At the DFT (r2SCAN) level, Rh3AgZn4 (P4/mmm) shows an energy above the ground-state hull of 26 meV per atom, a cohesive energy of 3.51 eV atom⁻¹, a DOS(EF) of 0.36 per eV per atom, a bare electronic specific heat coefficient γ of 6.72 mJ/(mol K²) and a ρ_calc of 10.18 g cm⁻³. At the DFT (r2SCAN) level, MnPt7Ge2 (No. 139) shows an energy above the ground-state hull of 3 meV per atom, a cohesive energy of 5.53 eV atom⁻¹, a DOS(EF) of 0.41 per eV per atom, a bare electronic specific heat coefficient γ of 9.7 mJ/(mol K²), a ρ_calc of 16.29 g cm⁻³ and a SOC-corrected formation energy of -0.420 eV atom⁻¹. According to PBEsol+DMFT, LaIrRh (No. 74) has an electronic heat capacity coefficient of 3.264 mJ/(mol K²). At the r2SCAN+rVV10 level, Bi4VTe7 (No. 164) shows a heat capacity Cv at 50 K of 176 J/(mol K), a heat capacity Cv at 100 K of 256 J/(mol K), a heat capacity Cv at 200 K of 287 J/(mol K), a heat capacity Cv at 298 K of 294 J/(mol K), a heat capacity Cv at 600 K of 298 J/(mol K) and a heat capacity Cv at 1000 K of 299 J/(mol K). According to DFT (r2SCAN), CaLa8Rh4 (C2/m) has an energy above the ground-state hull of 26 meV per atom, a cohesive energy of 4.80 eV atom⁻¹, a DOS(EF) of 0.81 per eV per atom, a bare electronic specific heat coefficient γ of 24.8 mJ/(mol K²) and a ρ_calc of 5.82 g cm⁻³. At the DFT (r2SCAN) level, Ta6Ni16Si7 (Fm-3m) shows an energy above the ground-state hull of 0.0 meV per atom, a cohesive energy of 5.97 eV atom⁻¹, a DOS(EF) of 0.59 per eV per atom, a bare electronic specific heat coefficient γ of 40.3 mJ/(mol K²), a ρ_calc of 10.67 g cm⁻³ and a SOC-corrected formation energy of -0.627 eV atom⁻¹. According to DFT (r2SCAN), LaAsS (No. 139) has an energy above the ground-state hull of 49 meV per atom, a cohesive energy of 5.11 eV atom⁻¹, a DOS(EF) of 0.09 per eV per atom, a bare electronic specific heat coefficient γ of 0.63 mJ/(mol K²) and a ρ_calc of 5.73 g cm⁻³. At the DFT-PBEsol level, TaNi2 (Immm) shows an entropy at 298.15 K of 98.64 J/(mol K). According to r2SCAN, harmonic, BeAl2SiN4 (I-4) has a zero-point energy (r2SCAN) of 107.3 meV per atom and a r²SCAN-calculated S_vib at 298 K of 68.0 J/(mol K). According to PBEsol+DMFT, HfCoSi (No. 129) has an electronic heat capacity coefficient of 6.669 mJ/(mol K²). At the r2SCAN+rVV10 level, Sr2BiGeSe5 (No. 36) shows an energy above the ground-state hull of 26 meV per atom, a cohesive energy of 3.92 eV atom⁻¹, a DOS(EF) of 0.05 per eV per atom, a bare electronic specific heat coefficient γ of 0.99 mJ/(mol K²), a ρ_calc of 5.67 g cm⁻³ and a SOC-corrected formation energy of -1.224 eV atom⁻¹. According to DFT (r2SCAN), NiPt (No. 63) has an energy above the ground-state hull of 93 meV per atom, a cohesive energy of 5.21 eV atom⁻¹, a DOS(EF) of 0.99 per eV per atom, a bare electronic specific heat coefficient γ of 4.66 mJ/(mol K²), a ρ_calc of 15.84 g cm⁻³ and a SOC-corrected formation energy of -0.028 eV atom⁻¹. In experiments on NiPt (P4/mmm), the formation enthalpy is -19 kJ/mol (298 K, calorimetry). In experiments on Pt0.5Ni0.5 (alloy, disordered fcc, Fm-3m), the Sommerfeld coefficient is 12.81 mJ/(mol K²) (polycrystal, disordered, low-temperature specific heat). According to DFT-PBEsol, MgScPtAu (No. 216) has a lowest optical-branch frequency at the BZ center (negative for an imaginary mode) of 69.77 1/cm, an average linear thermal expansion coefficient at 300 K of 13.79 ppm/K, a heat-capacity-weighted average of the mode Grüneisen parameters at 300 K of 2.229, a Cp at 300 K of 98.40 J/(mol K) and an entropy at 298.15 K of 158.76 J/(mol K). According to PBEsol+DMFT, NbCu4 (No. 87) has an electronic heat capacity coefficient of 9.255 mJ/(mol K²). According to r2SCAN+rVV10, FeTe (No. 67) has a S_vib at 50 K of 11.6 J/(mol K), a S_vib at 100 K of 29.8 J/(mol K), a S_vib at 200 K of 57.8 J/(mol K), a S_vib at 298 K of 76.2 J/(mol K), a S_vib at 600 K of 110.2 J/(mol K) and a S_vib at 1000 K of 135.6 J/(mol K). According to DFT (r2SCAN), ordered Sn0.25Si0.75 (No. 187) has an entropy at 298.15 K of 24.61 J/(mol K). At the r2SCAN+rVV10 level, Y8PTe4S3 (No. 166) shows an energy above the ground-state hull of 23 meV per atom, a cohesive energy of 5.52 eV atom⁻¹, a DOS(EF) of 0.26 per eV per atom, a bare electronic specific heat coefficient γ of 9.8 mJ/(mol K²), a ρ_calc of 5.60 g cm⁻³ and a SOC-corrected formation energy of -1.918 eV atom⁻¹. According to PBEsol+DMFT, FeIr3 (No. 221) (+1.5% uniaxial strain along [110]) has an electronic heat capacity coefficient of 15.124 mJ/(mol K²). At the DFT (r2SCAN) level, CrMn4Co10Ge5 (No. 166) shows an energy above the ground-state hull of 0.0 meV per atom, a cohesive energy of 4.39 eV atom⁻¹, a DOS(EF) of 0.30 per eV per atom, a bare electronic specific heat coefficient γ of 14.2 mJ/(mol K²) and a ρ_calc of 8.85 g cm⁻³. According to r2SCAN+rVV10, CoVTe4 (No. 10) has an energy above the ground-state hull of 114 meV per atom, a cohesive energy of 3.58 eV atom⁻¹, a DOS(EF) of 0.62 per eV per atom, a bare electronic specific heat coefficient γ of 8.76 mJ/(mol K²), a ρ_calc of 7.04 g cm⁻³ and a SOC-corrected formation energy of -0.256 eV atom⁻¹. At the PBEsol+DMFT level, ordered ReCoPdGa0.5Al0.5 (No. 115) shows an electronic heat capacity coefficient of 30.592 mJ/(mol K²). According to PBEsol+DMFT, NbAs (No. 129) has an electronic heat capacity coefficient of 2.266 mJ/(mol K²). As measured, NbAs (I41md) has a Sommerfeld coefficient of 0.09 mJ/(mol K²) (below 7 K, by thermal relaxation calorimetry, on three single crystals together). At the DFT (r2SCAN) level, PbHoCuSe3 (No. 62) shows a heat capacity Cv at 50 K of 73.8 J/(mol K), a heat capacity Cv at 100 K of 119.4 J/(mol K), a heat capacity Cv at 200 K of 141.0 J/(mol K), a heat capacity Cv at 298 K of 145.8 J/(mol K), a heat capacity Cv at 600 K of 148.8 J/(mol K) and a heat capacity Cv at 1000 K of 149.4 J/(mol K). According to DFT-PBEsol, γ-CuI has an average linear thermal expansion coefficient at 300 K of 13.28 ppm/K, a heat-capacity-weighted average of the mode Grüneisen parameters at 300 K of 1.300, a Cp at 300 K of 49.30 J/(mol K) and an entropy at 298.15 K of 88.78 J/(mol K). When it is measured, the linear thermal expansion coefficient is 19.2 10⁻⁶/K, the heat capacity is 54 J/(mol K) (298 K) and the standard entropy is 96.7 J/(mol K) (298 K). According to PBEsol+DMFT, a nanosheet of Nb2Te (No. 129) (1 layer) has an electronic heat capacity coefficient of 9.822 mJ/(mol K²). At the DFT (r2SCAN) level, ZrTaFeRu (No. 99) shows an energy above the ground-state hull of 87 meV per atom, a cohesive energy of 6.47 eV atom⁻¹, a DOS(EF) of 0.47 per eV per atom, a bare electronic specific heat coefficient γ of 4.44 mJ/(mol K²), a ρ_calc of 11.18 g cm⁻³ and a SOC-corrected formation energy of -0.324 eV atom⁻¹. At the r2SCAN, harmonic level, Ta2Te2S (No. 11) shows an upper edge divided by lower edge of the lowest-frequency gap in the r2SCAN phonon spectrum (set to 1 without a gap) of 1.26, a zero-point energy (r2SCAN) of 30.0 meV per atom and a r²SCAN-calculated S_vib at 298 K of 179.5 J/(mol K). According to r2SCAN+rVV10, PtSe2F (No. 2) has a S_vib at 100 K of 46.4 J/(mol K), a S_vib at 200 K of 97.6 J/(mol K), a S_vib at 298 K of 133.2 J/(mol K), a S_vib at 600 K of 200.0 J/(mol K) and a S_vib at 1000 K of 250.4 J/(mol K). According to r2SCAN+rVV10, glassy Ta-Ti-O (cation ratio Ta:Ti = 90:10) (remark: a learned potential made the glass) has a vibrational entropy (300 K) of 2.43 k_B per atom and a zero-point energy per atom of 72.0 meV per atom. According to r2SCAN+rVV10, ReNCl4 (No. 79) has a S_vib at 50 K of 28.2 J/(mol K), a S_vib at 100 K of 69.6 J/(mol K), a S_vib at 200 K of 136.8 J/(mol K), a S_vib at 298 K of 185.4 J/(mol K), a S_vib at 600 K of 280.8 J/(mol K) and a S_vib at 1000 K of 355.2 J/(mol K). According to DFT (r2SCAN), Sc6AlSb2 (No. 189) has an energy above the ground-state hull of 28 meV per atom, a cohesive energy of 4.35 eV atom⁻¹, a DOS(EF) of 0.65 per eV per atom, a bare electronic specific heat coefficient γ of 13.86 mJ/(mol K²), a ρ_calc of 4.28 g cm⁻³ and a SOC-corrected formation energy of -0.696 eV atom⁻¹. At the r2SCAN, harmonic level, Ti2AgC (No. 164) shows an upper edge divided by lower edge of the lowest-frequency gap in the r2SCAN phonon spectrum (set to 1 without a gap) of 1.06, a zero-point energy (r2SCAN) of 56.2 meV per atom and a r²SCAN-calculated S_vib at 298 K of 98.4 J/(mol K).